Computed values

monoclinic MgTa2N4 (Cm) by r²SCAN => mean atomic volume 12 Å^3/atom
orthorhombic SnSO4 (Pnma) by HSEsol => mean atomic volume 15 Å^3/atom; vs experiment: volume = 13.87 Å³/atom (diffraction)
orthorhombic Y3RuCu (Pmmn) by r²SCAN => mean atomic volume 24 Å^3/atom
tetragonal V2NbGa2 (P4/mbm) by SevenNet-0 (machine-learned potential) (remark: doubtful: it relaxed to a cell whose proportions differ from the given one's by over 8%) => mean atomic volume 15 Å^3/atom
orthorhombic Sr3Pd3Zn8 (Immm) by r²SCAN => mean atomic volume 20 Å^3/atom
cubic CsVCl6 (F-43m) by r²SCAN => mean atomic volume 33 Å^3/atom
olivine LiFePO4 by rev-vdW-DF2 => mean atomic volume 10 Å^3/atom; vs experiment: volume = 10.39 Å³/atom (293 K, diffraction)
triclinic C5H6N2O4 (P-1), under an applied pressure of 6 GPa by r2SCAN+D3(BJ) => mean atomic volume 8 Å^3/atom
monoclinic CuAgHgSnSe2Te2 (C2) by PBEsol => mean atomic volume 28 Å^3/atom
Cu4Ge2TeSSe4 (Cm) by PET-OMat-S (machine-learned potential) => mean atomic volume 22 Å^3/atom
orthorhombic Mg3ZnCd (Imm2), under an applied pressure of 1.5 GPa by HSEsol => mean atomic volume 20 Å^3/atom
orthorhombic CaZn2O3 (Immm) by PBEsol => mean atomic volume 11 Å^3/atom
orthorhombic Bi6O6TeBr4 (Amm2) by HSE06 => mean atomic volume 23 Å^3/atom
trigonal Ba3CePu2O9 (P-3m1) by r²SCAN => mean atomic volume 17 Å^3/atom
tetragonal Co4CuAl5 (P4/mmm) by MACE-MPA-0 (machine-learned potential) => mean atomic volume 12 Å^3/atom
ReB3 (R-3m) by PBEsol => mean atomic volume 9 Å^3/atom
Ca3SbBrCl2 (P4/mmm) by vdW-DF2 => mean atomic volume 33 Å^3/atom
orthorhombic Cr3Ta8O24 (Pmm2) by r2SCAN+U => mean atomic volume 12 Å^3/atom
monoclinic Sr2CuSb2O8 (C2/m) by MACE-MPA-0 (machine-learned potential) => mean atomic volume 18 Å^3/atom
AgB3O5 (Pna21) by r²SCAN => mean atomic volume 10 Å^3/atom
orthorhombic WGaSi (Fdd2) by r²SCAN => mean atomic volume 14 Å^3/atom
Cs2Rb2NaAg3S4 (Fmm2) by r²SCAN => mean atomic volume 27 Å^3/atom
RbLiNd2Mo4O16 (C2/c) by r²SCAN => mean atomic volume 14 Å^3/atom; vs experiment: volume = 14.05 Å³/atom (diffraction)
RhPtCuIn (F-43m) by r²SCAN => mean atomic volume 15 Å^3/atom
rhombohedral InAs2Te4 (R-3m) by r2SCAN+rVV10 => mean atomic volume 28 Å^3/atom
rhombohedral NH4YbCl3 (R3) by r²SCAN => mean atomic volume 17 Å^3/atom
tetragonal ZnAl2S4 (I-4) by r²SCAN => mean atomic volume 21 Å^3/atom; vs experiment: ZnAl2S4 (Fd-3m): volume = 17.88 Å³/atom (diffraction)
cubic Fe15Si (Pm-3m) by r²SCAN => mean atomic volume 12 Å^3/atom
monoclinic LaNb2O6 (C2/m) by r²SCAN => mean atomic volume 14 Å^3/atom
rhombohedral Y2PdZnO6 (R-3) by MACE-MPA-0+D3(BJ) (machine-learned potential) => mean atomic volume 12 Å^3/atom
rhombohedral RbIBrCl (R3m) by SG4 => mean atomic volume 36 Å^3/atom
maricite-type NaMnPO4 by r2SCAN+U => mean atomic volume 11 Å^3/atom; vs experiment: volume = 11.46 Å³/atom (diffraction)